Q: What does DFT-r2SCAN give for monoclinic La$_{2}$InGa$_{2}$ (C2/m)?
A: The atomic volume is 26.5 Å³ per atom.

Q: What does DFT-r2SCAN give for ramsdellite titanium(IV) oxide (Pnma)?
A: The atomic volume is 11.4 Å³ per atom.
As measured, TiO2 (Pnma) has a volume of 11.43 Å³/atom (diffraction).

Q: What does DFT-HSE06 give for monoclinic Ag$_{4}$ZnGe$_{2}$S$_{7}$ (Cc)?
A: The atomic volume is 22.2 Å³ per atom.

Task: estimate the DFT-r2SCAN result for IrZnSr3O6 (C2/c, #15).
Answer: atomic volume 13.6 Å³ per atom

Q: What does r²SCAN+rVV10 give for NaCe3Se4 (Pm-3m)?
A: The atomic volume is 26.9 Å³ per atom.

Task: estimate the r²SCAN+rVV10 result for monoclinic CsCuHfTe$_{3}$ (P2$_{1}$/m).
Answer: atomic volume 32.8 Å³ per atom

Task: estimate the r²SCAN+rVV10 result for monoclinic RbLiSnS$_{2}$ (C2/m).
Answer: atomic volume 26.9 Å³ per atom

Q: What does DFT-r2SCAN give for tetragonal Be$_{2}$PbSiAs$_{4}$ (I$\bar{4}$)?
A: The atomic volume is 21.1 Å³ per atom.

Q: What does DFT-r2SCAN give for Pt2CuAl6 (P-3m1)?
A: The atomic volume is 16.7 Å³ per atom.

Q: What does DFT-r2SCAN give for Au2In2Sb (P-3m1)?
A: The atomic volume is 24.1 Å³ per atom.

Task: estimate the DFT-PBEsol result for tetragonal GaAlN$_{2}$ (P$\bar{4}$m2) (at 10 GPa).
Answer: atomic volume 10.4 Å³ per atom

Task: estimate the HSE12s result for tetragonal Ta$_{4}$RhIn (I422).
Answer: atomic volume 18.0 Å³ per atom

Task: estimate the DFT-r2SCAN result for tetragonal La$_{3}$Cu$_{2}$ (P4/mbm).
Answer: atomic volume 26.9 Å³ per atom

Q: What does PBE0 give for cubic Ra$_{2}$LuNbO$_{6}$ (Fm$\bar{3}$m)?
A: The atomic volume is 15.1 Å³ per atom.

Q: What does DFT-r2SCAN give for CsZr10O4N8 (P2/m)?
A: The atomic volume is 14.0 Å³ per atom.

Q: What does AM05 give for Ta2FeZn (P4/mmm)?
A: The atomic volume is 14.6 Å³ per atom.